{"compound": "Cr3CoS4Br4", "system": "sheet", "method": "PBE", "net moment [μB per atom]": 0.75}
{"compound": "ZrHfO4", "space_group": "I-4m2", "system": "+1.5% biaxial strain in the (001) plane", "method": "PBEsol", "static permittivity": 15.5, "lab value": "Hf0.5Zr0.5O2 (ferroelectric orthorhombic, Pca21): static permittivity 40 (film, 10 nm, C-V measurement)"}